According to AM05, FeB-type hafnium monosilicide (Pnma) has a lattice parameter a of 6.816 Å, a b-axis lattice constant of 3.755 Å and a cell length c of 5.200 Å. As measured, it has a = 6.889, b = 3.772, c = 5.223 Å (diffraction, on the paper's own axes).
At the r2SCAN level, rhombohedral lanthanum iron oxide (uniaxial strain ∥ [11-20]: -1%) shows a lattice parameter a of 5.610 Å, a cell length c of 13.48 Å, a density of 6.627 g/cm^3, an average distance from each atom to its closest neighbor of 2.083 Å, a min. La–1NN distance of 2.393 Å and a longest La bond length in the first coordination shell of 2.873 Å. Measurements on unstrained LaFeO3 (orthorhombic perovskite, Pbnm setting, Pnma) find a density of 6.656 g/cm³ (X-ray density).
According to HSE06, BeCd2O3 (Imm2) (biaxially strained by -0.8% in the (001) plane) has a lattice parameter a of 3.144 Å, a b-axis lattice constant of 9.763 Å, a cell length c of 4.806 Å, a density of 6.344 g/cm^3, an average distance from each atom to its closest neighbor of 1.832 Å and a min. O–1NN distance of 1.614 Å.
At the optB88-vdW level, pyrite-type rhodium diselenide shows a lattice parameter a of 6.105 Å. Measurements on it find a = 6.002 Å (pyrite, 66.7 at.% Se, X-ray powder diffraction).
At the PBE level, Zr2Ag (I4/mmm) shows a lattice parameter a of 3.257 Å and a cell length c of 12.147 Å. In experiments on Zr2Ag (I4/mmm), a = 3.246, c = 12.004 Å (X-ray powder diffraction).
At the r2SCAN level, ordered KLiSe0.5Te0.5 (P4mm) (uniaxial strain ∥ [110]: +2.4%) shows a lattice parameter a of 4.721 Å, a cell length c of 7.427 Å, a density of 2.996 g/cm^3, an average distance from each atom to its closest neighbor of 2.953 Å, a min. Te–1NN distance of 2.826 Å and a longest Te bond length in the first coordination shell of 2.826 Å.
According to r2SCAN, Se substituting for P (next to 1 B) in GaBPSb (Cm) (1 in 6) has a lattice parameter a of 19.49 Å, a b-axis lattice constant of 3.796 Å, a cell length c of 6.675 Å, a mean shortest interatomic distance from the doping site of 2.117 Å and a relative change in volume per atom of 1.686 %.
According to r2SCAN, Ta2Si (I4/mcm) has a lattice parameter a of 6.172 Å, a cell length c of 5.044 Å, a density of 13.48 g/cm^3, an average distance from each atom to its closest neighbor of 2.595 Å, a min. Ta–1NN distance of 2.631 Å and a longest Ta bond length in the first coordination shell of 3.265 Å. Experiment gives Ta2Si (I4/mcm) a = 6.157, c = 5.039 Å (Al2Cu type, tetragonal) and a density of 13.5 g/cm³ (C16, calculated from lattice constants).
According to optB86b-vdW, CsYCdSe3 (Cmcm) has a lattice parameter a of 4.247 Å, a b-axis lattice constant of 15.838 Å and a cell length c of 11.064 Å. Experiment gives it a = 4.239, b = 15.819, c = 11.064 Å (153 K, diffraction, on the paper's own axes).
At the PBEsol level, Mn2Ru5RhGa4 (Cm) (biaxially strained by +2% in the (010) plane) (remark: not the ground state) shows a lattice parameter a of 8.567 Å, a b-axis lattice constant of 5.871 Å, a cell length c of 6.754 Å, a density of 10.28 g/cm^3, an average distance from each atom to its closest neighbor of 2.555 Å and a min. Ru–1NN distance of 2.533 Å.
According to r2SCAN, Zr4CSb2P (P-3m1) has a lattice parameter a of 3.650 Å, a cell length c of 13.62 Å, a density of 6.881 g/cm^3 and an average distance from each atom to its closest neighbor of 2.604 Å.
At the r2SCAN level, Ti2TaAl3 (Cmmm) shows a lattice parameter a of 3.987 Å, a b-axis lattice constant of 11.93 Å, a cell length c of 4.077 Å, a density of 6.127 g/cm^3, an average distance from each atom to its closest neighbor of 2.808 Å and a minimum interatomic distance of 2.800 Å.